Simulation summary

TaWIrNi5 (Amm2, No. 38) by r²SCAN => theoretical density 14.28 g/cm^3, average nearest-neighbor distance ⟨dNN⟩ 2.525 angstrom, a 4.262 angstrom, length of lattice vector b 5.184 angstrom, c 8.950 angstrom, average distance from the Ni site to its 12 nearest neighbors 2.591 angstrom
BaCuGa2Si (Imm2, No. 44) by r²SCAN => Cu quadrupolar coupling magnitude 13.8 MHz, highest nuclear quadrupole resonance frequency of copper 7.55 MHz, principal component of the electric field gradient at the silicon site -2.41 ×10²¹ V/m², asymmetry parameter η of the Si EFG tensor 0.40
Y4CN2 (P4122, No. 91) by r2SCAN+rVV10 => E_form -1.30 eV per atom
YF3 (yttrium trifluoride) (Pnma, No. 62), Pd interstitial migration, orthorhombic, +2 charge state, unpaired electrons: 2 by r²SCAN (remark: If the spin changes on the way, to 0 unpaired electrons, the barrier in HSE06 could be as low as 1.63 eV) => migration energy along [0 1 0] 1.78 eV, upper bound for the barrier height of long-range 3-D migration 2.15 eV
ordered AlSb0.5As0.5 (I-42d, No. 122) by r2SCAN+rVV10 with HSE06 band edges => Fermi-level limit for hole doping measured upward from the top of the valence band -0.42 eV, n-type Fermi-level limit below the conduction band edge -0.31 eV
trirutile magnesium tantalate by r²SCAN => mean Bader basin volume V_Bader of Mg 4.7 Å³, mean Bader basin volume V_Bader of Ta 8.9 Å³, mean Bader basin volume V_Bader of O 13.3 Å³
Ca3Rh4P4 (Immm, No. 71) by r²SCAN => Im ε_inter at ħω = 3 eV 8.6, Im ε_inter at ħω = 5 eV 5.8
fresnoite-type Cs2V3O8 by PBEsol+DMFT at 600 K => spectral weight on magnetic ions normalised to the total at the poorer edge of the DMFT energy gap, assigned 0 if there is no gap or a broad band sets it 17 %
Lu5Ir4Si10 (P4/mbm, No. 127) by r²SCAN => DOS(EF) (with SOC) 0.36 per eV per atom, cohesive energy per atom with spin-orbit coupling (SOC) 5.81 eV per atom
C8H24As6BiN2RbS12 (R-3, No. 148) by r2SCAN+rVV10 => mh* (ab plane) 3.8 m₀
PbSn4O9 (C2) by HSE => min. optical phonon freq. at Γ (imag. as negative) 35.15 cm^-1
BaPt3Al5 (Cmcm) by r²SCAN => incompressibility 109 GPa
Ga (gallium) (Cmcm, No. 63) by r²SCAN => atomic volume 18.1 Å3/atom [measured: volume = 18.68 Å³/atom (257 K, diffraction)]
Pr12MgNi6(111) surface (Im-3, No. 204), spin-unpolarized by r²SCAN => E_surf 0.94 J m-2
TiMnIrSi (F-43m, No. 216) by r²SCAN => low-frequency dielectric constant 49.4
Mn6Ni16Si7 (Fm-3m) by r²SCAN => density of states at the Fermi level 0.56 per eV per atom
SrAu2GaSn (I-4m2, No. 119) by r²SCAN => E_form -0.56 eV per atom
Sr6As3P (P21/c) by HSE => high-frequency dielectric constant 6.77, index of refraction 2.60, birefringence 0.046, electronic zero-frequency reflectivity R(0) 0.198, electronic polarizability αe 53.7 Å³ per formula unit
CoGe2F6 (C2/c, No. 15) by HSE => magnitude of the largest Co magnetic moment within atomic spheres 2.66 μB
Cs4PbO3 (P21) by r2SCAN+rVV10 => stiffness coefficient c46 0.0 GPa
Rb3(O2)2F (Immm, No. 71) by r²SCAN => G-modulus 10.5 GPa, modulus of elasticity in tension 27.4 GPa, Poisson's ratio 0.31, theoretical density 3.40 g/cm^3, bulk modulus under hydrostatic loading 23.7 GPa, AU 2.1
CaLa2PdPt2Sn3 (Amm2, No. 38) by r²SCAN => unscreened intraband plasma energy 2.91 eV, lowest principal unscreened plasma frequency 2.57 eV, lowest volume plasmon energy Ep 13.25 eV, −ε1/ε2 at 633 nm 0.18, solar absorptivity of the opaque material 47 %, visible light transmittance of a 10 nm film 27 %
Tl2CaUSe4 (P2/m) by r2SCAN+rVV10 => E_above_hull 8 meV per atom, atomization energy per atom 4.32 eV per atom, theoretical density 7.11 g/cm^3, ΔHf (incl. SOC) -1.313 eV per atom
BaPd5P3 (Cmcm, No. 63) by r²SCAN => Im ε_inter at ħω = 0.5 eV 53, Im ε_inter at ħω = 0.75 eV 33, Im ε_inter at ħω = 1 eV 33, Im ε_inter at ħω = 1.25 eV 29, Im ε_inter at ħω = 1.5 eV 21, Im ε_inter at ħω = 2 eV 17